Calculated properties

As measured, GaAs (zinc-blende, F-43m) has a surface energy of 0.86 J/m² ((110) face).
Task: estimate the r2SCAN+rVV10 result for the (100) surface of zinc-blende GaAs (F-43m).
Answer: surface energy 1.11 J/m2

Q: What does r2SCAN give for Cr8ZnCu3Se16 (R3m, rhombohedral) (at 300 K) (remark: metallic, and in good metals electrons carry most of the heat; the lattice part leaves out scattering by electrons, so may be too high)?
A: The lattice thermal conductivity (a) is 10 W/(m K), the lattice thermal conductivity (b) is 10 W/(m K) and the lattice thermal conductivity (c) is 11 W/(m K).

Task: estimate the r2SCAN result for amorphous Fe54Co34Ta12 (remark: a learned potential made the glass).
Answer: density 9.68 g/cm³

Task: estimate the r2SCAN+rVV10 result for AgCuBa2 (R3m, rhombohedral).
Answer: layer strain when freed -0.4 %, layer spacing in the crystal 8.23 Å and shortest contact between layers 4.85 Å

Q: What does r2SCAN+rVV10 give for PtTe2 (P-3m1)?
A: The shear modulus is 35 GPa and the Young's modulus is 87 GPa.

Task: estimate the r2SCAN result for Au2Ag2Mg7 (Imm2, orthorhombic).
Answer: permittivity at 633 nm (ε1) -13 and permittivity at 633 nm (ε2) 15

In experiments on Fe2GeO4 (spinel, Fd-3m), the optical gap is 2.3 eV (single crystal, approximate, optical absorption edge).
Q: What does HSE06 give for Fe2GeO4 (I41/a)?
A: The calculated band gap is 2.14 eV.

Q: What does r2SCAN give for MnPb2LiO6 (R3, rhombohedral)?
A: The formation energy is -1.49 eV/atom.

Q: What does r2SCAN+rVV10 give for ZnLa2S4 (Pnma, orthorhombic) (at 300 K)?
A: The lattice thermal conductivity within one 100 nm grain (a) is 1.0 W/(m K), the lattice thermal conductivity within one 100 nm grain (b) is 1.8 W/(m K) and the lattice thermal conductivity within one 100 nm grain (c) is 1.4 W/(m K).

Task: estimate the HSE06 result for In2Al2AsN3 (P3m1).
Answer: calculated band gap 0.00 eV

Q: What does r2SCAN give for Zn2Hf2C (R-3m, rhombohedral)?
A: The absorption of a small sphere in water (400 to 700 nm) is 14 μm²/μm³ and the absorption of a small sphere in water (700 to 1350 nm) is 2.6 μm²/μm³.

Q: What does PET-OMat-S (machine-learned potential) give for chalcopyrite ZnSiP2 (I-42d) (+1.6% uniaxial strain along [100], other dimensions held)?
A: The energy relative to the unstrained cell is 2.064 meV/atom and the uniaxial stress, positive in tension is 2.120 GPa.

Task: estimate the r2SCAN result for MoPu2Ba3O9 (P2/m, monoclinic).
Answer: volume 15.8 Å³/atom

In experiments on VN (Fm-3m) at ambient pressure, a = 4.139 Å (powder). In experiments on VN (face-centred cubic, Fm-3m) at ambient pressure, the density is 6.13 g/cm³.
Task: estimate the r2SCAN result for rock-salt VN (Fm-3m) (at 12 GPa).
Answer: lattice constant a 4.061 Å, density 6.444 g/cm³, mean distance to the nearest neighbour 2.030 Å, shortest distance from N to its first shell of neighbours 2.030 Å, longest distance from N to its first shell of neighbours 2.030 Å and change in volume -3.288 %

Task: estimate the r2SCAN result for RhNi2ScB (P4/mmm, tetragonal).
Answer: bulk modulus 186 GPa

Task: estimate the r2SCAN + SOC result for MnCs2Po2 (Ibam, orthorhombic).
Answer: orbital moments (spins along a, Mn) 0.071 μB and orbital moments (spins along b, Mn) 0.069 μB

Task: estimate the r2SCAN result for Ba3ScTe2O9 (P-3m1).
Answer: nearest neighbours (Te–O) 2.05 Å, nearest neighbours (Sc–O) 2.12 Å and nearest neighbours (Ba–O) 2.96 Å

Q: What does HSE06 give for a lead-for-hafnium substitution (PbHf) in a-Hf18.18N18.18O45.45Si18.18 (mean over sites) (remark: this method missed its lab check in oxides; a learned potential made the glass; only 3 of 6 sites gave a value)?
A: The vertical level above valence band (charge -2 to -1) is 0.58 eV and the vertical level below conduction band (charge -2 to -1) is 3.90 eV.

Task: estimate the r2SCAN shifted to the HSE06 gap result for ZnCuLaP2 (P3m1, trigonal).
Answer: refractive index at long wavelengths 3.83, electronic permittivity 14.7, refractive index at 589 nm 4.16, birefringence at long wavelengths 0.161, birefringence at 589 nm 0.391 and onset of direct absorption at 1 per μm 1.37 eV

Task: estimate the r2SCAN result for a neutral tantalum-on-aluminum antisite defect (TaAl) (site 2 of 2) in ordered AlTa0.5Nb0.5O4 (C2, monoclinic) (24-atom cell, from the pure elements) (remark: doubtful).
Answer: formation energy 3.13 eV

Task: estimate the r2SCAN result for ThCa2Li4As4 (Immm, orthorhombic).
Answer: energy above hull 22 meV/atom, cohesive energy 3.74 eV/atom, density 4.72 g/cm³ and formation energy with spin-orbit coupling -1.201 eV/atom

Task: estimate the r2SCAN+D3(BJ)-ATM result for a neutral Se vacancy (site 3 of 4) in SnGeSi2Se8 (C2) (48-atom cell, from the pure elements).
Answer: formation energy 1.71 eV

Task: estimate the r2SCAN result for RhCaAs (P-62m, hexagonal).
Answer: mean Bader basin volume (Ca) 12.4 Å³, mean Bader basin volume (Rh) 20.1 Å³ and mean Bader basin volume (As) 22.8 Å³

Task: estimate the PBEsol result for CdSnGeZnSe4 (Pm).
Answer: formation energy -0.41 eV/atom

Q: What does r2SCAN give for K2P2O5F2 (C2/c)?
A: The mean Bader basin volume (K) is 19.9 Å³, the mean Bader basin volume (P) is 3.0 Å³, the mean Bader basin volume (O) is 18.5 Å³ and the mean Bader basin volume (F) is 16.6 Å³.

Task: estimate the r2SCAN+rVV10 result for InLa5Te8 (I-4, tetragonal).
Answer: hole mass (in the ab plane) 0.56 m_e and hole mass (along c) 2.2 m_e

Task: estimate the r2SCAN+rVV10 with HSE06 band edges result for a silicon-for-aluminum substitution (SiAl) in Al2TeSe2 (I41md, tetragonal) (remark: further charges may be stable).
Answer: transition level above valence band (+1/-1) 1.93 eV and transition level below conduction band (+1/-1) 1.36 eV

Task: estimate the r2SCAN result for CaNiAgGe2 (I-4m2).
Answer: resistivity times mean free path along worst axis 12.7 ×10⁻¹⁶ Ω m²

Q: What does r2SCAN with HSE06 band edges give for a lithium-on-thallium antisite defect (LiTl) in Mo4Nd2TlLiO16 (C2/c, monoclinic) (in the growth that favours it most) (remark: further charges may be stable)?
A: The formation energy with Fermi level in mid gap is 0.57 eV.

Q: What does r2SCAN+U+rVV10 give for MgMnCl4 (R-3m) (remark: the magnetic order is undecided)?
A: The net magnetic moment is 0.83 μB/atom.

Q: What does r2SCAN+rVV10 give for VMn2Se6 (C2/m, monoclinic) (at 600 K)?
A: The median free path (heat carriers) is 17 nm, the median speed (heat carriers) is 2.2 km/s and the median lifetime (heat carriers) is 6.8 ps.

Task: estimate the r2SCAN result for PbLaKF6 (P3, trigonal).
Answer: lowest optical phonon at the zone centre (negative if imaginary) 16.19 cm⁻¹, mean electronic relative permittivity 2.738, long-wavelength refractive index (mean over directions) 1.655 and birefringence (extraordinary less ordinary index) 0.034